Computed values

At the Boltzmann equation in r2SCAN+rVV10 level, KBa$_{2}$AlTe$_{4}$ (potassium barium aluminum telluride) [Pnma] (temperature: 300) shows a direction-averaged lattice contribution to the thermal conductivity at 300 K from Boltzmann transport theory at the r2SCAN level of 0.36 W/(m·K), a lattice thermal conductivity along the least conductive direction at 300 K (BTE, r2SCAN) of 0.33 W/(m·K), a r2SCAN Boltzmann-transport lattice thermal conductivity anisotropy (highest/lowest direction) at 300 K of 1.19, a mean phonon Γ/ω (r2SCAN+vdW, 300 K) of 4.6 % and a relative coherence contribution to the lattice thermal conductivity at 300 K (dispersion-corrected r2SCAN) of 44 %.

At the Boltzmann equation in r2SCAN+rVV10 level, SrCd$_{2}$Sb$_{2}$ (strontium cadmium antimonide) [P-3m1] (temperature: 300) shows a direction-averaged lattice contribution to the thermal conductivity at 300 K from Boltzmann transport theory at the r2SCAN level of 2.63 W/(m·K), a lattice thermal conductivity along the least conductive direction at 300 K (BTE, r2SCAN) of 1.95 W/(m·K), a r2SCAN Boltzmann-transport lattice thermal conductivity anisotropy (highest/lowest direction) at 300 K of 1.53, an average phonon linewidth-to-frequency ratio at 300 K from the Boltzmann transport equation with r2SCAN of 2.95 % and a fraction of the phonon thermal conductivity carried by interband tunneling at 300 K (r2SCAN BTE) of 3.86 %. In experiments on it, the thermal conductivity is 2 W/(m K) (polycrystal, 300 K, less the electrons' part).

According to Boltzmann equation in r2SCAN, NiPt$_{3}$S$_{4}$ (nickel platinum sulfide) [P4$_{2}$/m] (temperature: 300) has a direction-averaged lattice contribution to the thermal conductivity at 300 K from Boltzmann transport theory at the r2SCAN level of 26.79 W/(m·K), a lattice thermal conductivity along the least conductive direction at 300 K (BTE, r2SCAN) of 23.81 W/(m·K), a r2SCAN Boltzmann-transport lattice thermal conductivity anisotropy (highest/lowest direction) at 300 K of 1.19, a mean relative phonon linewidth at 300 K (r2SCAN) of 0.2 % and a fraction of the phonon thermal conductivity carried by interband tunneling at 300 K (r2SCAN BTE) of 0.44 %.

According to Boltzmann equation in r2SCAN, Ag$_{2}$MgGeS$_{4}$ [Pc] (temperature: 300) has a direction-averaged lattice contribution to the thermal conductivity at 300 K from Boltzmann transport theory at the r2SCAN level of 0.58 W/(m·K), a lattice thermal conductivity along the least conductive direction at 300 K (BTE, r2SCAN) of 0.54 W/(m·K), a r2SCAN Boltzmann-transport lattice thermal conductivity anisotropy (highest/lowest direction) at 300 K of 1.18, an average phonon linewidth-to-frequency ratio at 300 K from the Boltzmann transport equation with r2SCAN of 5.15 % and a fraction of the phonon thermal conductivity carried by interband tunneling at 300 K (r2SCAN BTE) of 27.93 %.

According to Boltzmann equation in r2SCAN, CrWO$_{4}$ (chromium tungsten oxide) [C2/m] (temperature: 300) (remark: without scattering by spins) has a direction-averaged lattice contribution to the thermal conductivity at 300 K from Boltzmann transport theory at the r2SCAN level of 35.86 W/(m·K), a lattice thermal conductivity along the least conductive direction at 300 K (BTE, r2SCAN) of 24.92 W/(m·K) and a r2SCAN Boltzmann-transport lattice thermal conductivity anisotropy (highest/lowest direction) at 300 K of 2.07.